## Nb$_3$Rh (No. 223)
r2SCAN results
average linear thermal expansion coefficient at 300 K: 5.628 ppm/K
Gruneisen gamma at 300 K: 1.542
molar heat capacity at constant pressure and 300 K: 97.28 J/(mol K)
entropy at 298.15 K: 132.40 J/(mol K)

## A15 Nb$_3$Bi
PET-OMAD-S (machine-learned potential) results
average linear thermal expansion coefficient at 300 K: 8.873 ppm/K
Gruneisen gamma at 300 K: 2.008
molar heat capacity at constant pressure and 300 K: 97.00 J/(mol K)
entropy at 298.15 K: 142.36 J/(mol K)

## K2PtCl6-type K$_2$SiH$_6$
PBEsol results
remark: doubtful
average linear thermal expansion coefficient at 300 K: 41.03 ppm/K
Gruneisen gamma at 300 K: 1.643
molar heat capacity at constant pressure and 300 K: 111.96 J/(mol K)
entropy at 298.15 K: 126.27 J/(mol K)

## Ca4H5F3 (P-43m)
PET-OMAD-S (machine-learned potential) results
average linear thermal expansion coefficient at 300 K: 14.60 ppm/K
Gruneisen gamma at 300 K: 1.299
molar heat capacity at constant pressure and 300 K: 199.1 J/(mol K)
entropy at 298.15 K: 203.9 J/(mol K)

## rock-salt SrO (Fm-3m)
r2SCAN results
average linear thermal expansion coefficient at 300 K: 12.13 ppm/K
Gruneisen gamma at 300 K: 1.588
molar heat capacity at constant pressure and 300 K: 45.48 J/(mol K)
entropy at 298.15 K: 54.00 J/(mol K)
measured: linear thermal expansion coefficient 13.7 10⁻⁶/K (295 K, compiled room-temperature measurements), Grüneisen parameter 1.74, heat capacity 45 J/(mol K) (298.15 K, evaluated compilation), standard entropy 54.4 J/(mol K) (298 K)

## chalcopyrite CuGaS$_2$
PET-OMAD-S (machine-learned potential) results
average linear thermal expansion coefficient at 300 K: 7.654 ppm/K
Gruneisen gamma at 300 K: 0.935
molar heat capacity at constant pressure and 300 K: 90.40 J/(mol K)
entropy at 298.15 K: 119.84 J/(mol K)
measured: linear thermal expansion coefficient 7.7 10⁻⁶/K, heat capacity 89.2 J/(mol K) (single crystal)

## zircon-type TiSiO$_4$
PBEsol results
average linear thermal expansion coefficient at 300 K: 4.101 ppm/K
Gruneisen gamma at 300 K: 1.018
molar heat capacity at constant pressure and 300 K: 100.38 J/(mol K)
entropy at 298.15 K: 82.98 J/(mol K)

## hexagonal close-packed K
PBEsol results
remark: doubtful
average linear thermal expansion coefficient at 300 K: 59.04 ppm/K
linear thermal expansivity normal to the c-axis at 300 K: 48.49 ppm/K
c-axis coefficient of thermal expansion (CTE) at 300 K: 80.12 ppm/K
Gruneisen gamma at 300 K: 1.116
molar heat capacity at constant pressure and 300 K: 26.84 J/(mol K)
entropy at 298.15 K: 61.43 J/(mol K)
measured: K (A2 (bcc), Im-3m): linear thermal expansion coefficient 84 10⁻⁶/K (273 to 323 K); K (Im-3m): linear thermal expansion coefficient 84 10⁻⁶/K (273 to 373 K, mean linear), linear thermal expansion coefficient 83 10⁻⁶/K, Grüneisen parameter 1.4, heat capacity 29.3 J/(mol K) (298 K), standard entropy 64.2 J/(mol K) (298 K)

## Sr$_2$Ge (No. 225)
PET-OMAD-S (machine-learned potential) results
average linear thermal expansion coefficient at 300 K: 19.38 ppm/K
Gruneisen gamma at 300 K: 1.360
molar heat capacity at constant pressure and 300 K: 75.15 J/(mol K)
entropy at 298.15 K: 138.51 J/(mol K)

## In$_4$BiSb$_3$ (No. 215)
PBEsol results
average linear thermal expansion coefficient at 300 K: 5.005 ppm/K
Gruneisen gamma at 300 K: 0.540
molar heat capacity at constant pressure and 300 K: 194.48 J/(mol K)
entropy at 298.15 K: 368.32 J/(mol K)

## chalcopyrite CuBSe$_2$ (No. 122)
PBEsol results
average linear thermal expansion coefficient at 300 K: 7.918 ppm/K
Gruneisen gamma at 300 K: 1.131
molar heat capacity at constant pressure and 300 K: 85.44 J/(mol K)
entropy at 298.15 K: 108.08 J/(mol K)

## RuRh$_3$ (No. 221)
PBEsol results
average linear thermal expansion coefficient at 300 K: 7.624 ppm/K
Gruneisen gamma at 300 K: 2.366
molar heat capacity at constant pressure and 300 K: 98.60 J/(mol K)
entropy at 298.15 K: 122.76 J/(mol K)

## B1 YS
LDA results
average linear thermal expansion coefficient at 300 K: 10.30 ppm/K
Gruneisen gamma at 300 K: 1.796
molar heat capacity at constant pressure and 300 K: 46.60 J/(mol K)
entropy at 298.15 K: 57.60 J/(mol K)

## c-TiS$_2$
r2SCAN results
average linear thermal expansion coefficient at 300 K: 16.03 ppm/K
Gruneisen gamma at 300 K: 1.390
molar heat capacity at constant pressure and 300 K: 67.98 J/(mol K)
entropy at 298.15 K: 77.91 J/(mol K)
measured: TiS2 (A (low-temperature solid), P-3m1): heat capacity 67.91 J/(mol K) (298 K); TiS2 (C6 (CdI2 type), P-3m1): linear thermal expansion coefficient 9.6 10⁻⁶/K (along a, 298 K, near-stoichiometric, slightly Ti-rich); TiS2 (α, P-3m1): standard entropy 18.73 cal/(mol K) (298 K)

## Cd$_4$As$_5$P$_3$ (No. 3)
r2SCAN results
average linear thermal expansion coefficient at 300 K: 8.606 ppm/K
Gruneisen gamma at 300 K: 0.748
molar heat capacity at constant pressure and 300 K: 279.5 J/(mol K)
entropy at 298.15 K: 426.8 J/(mol K)

## LaZn (Pm-3m)
PBEsol results
average linear thermal expansion coefficient at 300 K: 11.46 ppm/K
Gruneisen gamma at 300 K: 1.100
molar heat capacity at constant pressure and 300 K: 50.96 J/(mol K)
entropy at 298.15 K: 96.00 J/(mol K)

## PtSi$_2$ (No. 225)
PBEsol results
average linear thermal expansion coefficient at 300 K: 8.240 ppm/K
Gruneisen gamma at 300 K: 1.777
molar heat capacity at constant pressure and 300 K: 67.83 J/(mol K)
entropy at 298.15 K: 80.58 J/(mol K)

## Pd$_6$SnPb (No. 225)
PBEsol results
average linear thermal expansion coefficient at 300 K: 12.56 ppm/K
Gruneisen gamma at 300 K: 2.545
molar heat capacity at constant pressure and 300 K: 199.92 J/(mol K)
entropy at 298.15 K: 315.68 J/(mol K)

## L12 SnPt$_3$
PBEsol results
average linear thermal expansion coefficient at 300 K: 11.54 ppm/K
Gruneisen gamma at 300 K: 3.162
molar heat capacity at constant pressure and 300 K: 101.24 J/(mol K)
entropy at 298.15 K: 173.84 J/(mol K)

## Rb$_2$SiH$_6$ (No. 225)
PBEsol results
remark: doubtful
average linear thermal expansion coefficient at 300 K: 39.24 ppm/K
Gruneisen gamma at 300 K: 1.622
molar heat capacity at constant pressure and 300 K: 112.86 J/(mol K)
entropy at 298.15 K: 146.43 J/(mol K)

## fluorite-type SrCl2 (Fm-3m)
PET-OMAD-S (machine-learned potential) results
average linear thermal expansion coefficient at 300 K: 23.79 ppm/K
Gruneisen gamma at 300 K: 1.816
molar heat capacity at constant pressure and 300 K: 74.91 J/(mol K)
entropy at 298.15 K: 115.50 J/(mol K)
measured: linear thermal expansion coefficient 24.2 10⁻⁶/K (300 K, smoothed values, cast specimen, fused quartz push-rod dilatometry), heat capacity 75.6 J/(mol K) (298.15 K, evaluated compilation), standard entropy 117 J/(mol K) (298 K)

## B1 BaO
PBEsol results
average linear thermal expansion coefficient at 300 K: 15.16 ppm/K
Gruneisen gamma at 300 K: 1.882
molar heat capacity at constant pressure and 300 K: 48.28 J/(mol K)
entropy at 298.15 K: 73.24 J/(mol K)
measured: linear thermal expansion coefficient 17.8 10⁻⁶/K (mean), Grüneisen parameter 1.598 (rock salt, 296 K), heat capacity 47.78 J/(mol K), standard entropy 70.2 J/(mol K) (298 K)

## hexagonal close-packed Re
PET-OMAD-S (machine-learned potential) results
average linear thermal expansion coefficient at 300 K: 5.403 ppm/K
Gruneisen gamma at 300 K: 1.954
molar heat capacity at constant pressure and 300 K: 24.30 J/(mol K)
entropy at 298.15 K: 37.45 J/(mol K)
measured: linear thermal expansion coefficient 6.6 10⁻⁶/K (hcp, average over directions), Grüneisen parameter 2.44, heat capacity 25.5 J/(mol K) (293 to 373 K), standard entropy 36.9 J/(mol K) (298.15 K, evaluated compilation)

## zinc-blende InN
PBEsol results
average linear thermal expansion coefficient at 300 K: 3.872 ppm/K
Gruneisen gamma at 300 K: 0.748
molar heat capacity at constant pressure and 300 K: 39.32 J/(mol K)
entropy at 298.15 K: 45.86 J/(mol K)
measured: InN (P63mc): linear thermal expansion coefficient 3.83 10⁻⁶/K, heat capacity 41.2 J/(mol K) (298 K); InN (hexagonal, P63mc): standard entropy 43.5 J/(mol K) (298 K)

## rock-salt YAs (No. 225)
LDA results
average linear thermal expansion coefficient at 300 K: 9.290 ppm/K
Gruneisen gamma at 300 K: 1.446
molar heat capacity at constant pressure and 300 K: 47.88 J/(mol K)
entropy at 298.15 K: 65.80 J/(mol K)

## Pt$_4$SO$_3$ (No. 121)
r2SCAN results
average linear thermal expansion coefficient at 300 K: 4.655 ppm/K
Gruneisen gamma at 300 K: 1.055
molar heat capacity at constant pressure and 300 K: 160.64 J/(mol K)
entropy at 298.15 K: 190.72 J/(mol K)

## half-Heusler TiPtGe
PBEsol results
average linear thermal expansion coefficient at 300 K: 6.973 ppm/K
Gruneisen gamma at 300 K: 1.586
molar heat capacity at constant pressure and 300 K: 69.93 J/(mol K)
entropy at 298.15 K: 90.96 J/(mol K)

## L12 Ni$_3$Sn
PET-OMAD-S (machine-learned potential) results
average linear thermal expansion coefficient at 300 K: 11.29 ppm/K
Gruneisen gamma at 300 K: 1.881
molar heat capacity at constant pressure and 300 K: 95.44 J/(mol K)
entropy at 298.15 K: 123.68 J/(mol K)
measured: Ni3Sn (β'): standard entropy 131.4 J/(mol K) (298 K); Ni3Sn (β): heat capacity 99.6 J/(mol K) (298.15 K)

## Co$_3$RhSi$_8$ (No. 221)
r2SCAN results
average linear thermal expansion coefficient at 300 K: 8.014 ppm/K
Gruneisen gamma at 300 K: 1.737
molar heat capacity at constant pressure and 300 K: 260.3 J/(mol K)
entropy at 298.15 K: 257.0 J/(mol K)

## HfZr3O8 (I-42m)
PBEsol results
average linear thermal expansion coefficient at 300 K: 11.40 ppm/K
Gruneisen gamma at 300 K: 2.264
molar heat capacity at constant pressure and 300 K: 232.7 J/(mol K)
entropy at 298.15 K: 229.7 J/(mol K)

## zinc-blende SiGe, at a pressure of 1.5 GPa
PBEsol results
average linear thermal expansion coefficient at 300 K: 3.513 ppm/K
Gruneisen gamma at 300 K: 0.543
molar heat capacity at constant pressure and 300 K: 42.92 J/(mol K)
entropy at 298.15 K: 50.84 J/(mol K)

## CsCl-type CsI (Pm-3m), at 1 GPa
r2SCAN results
average linear thermal expansion coefficient at 300 K: 32.63 ppm/K
Gruneisen gamma at 300 K: 1.876
molar heat capacity at constant pressure and 300 K: 52.28 J/(mol K)
entropy at 298.15 K: 116.74 J/(mol K)
measured: CsI (CsCl type, Pm-3m) at ambient pressure: heat capacity 52.8 J/(mol K); CsI (Pm-3m) at ambient pressure: linear thermal expansion coefficient 49 10⁻⁶/K (293 K), Grüneisen parameter 2 (expansion), standard entropy 123.05 J/(mol K) (298.15 K)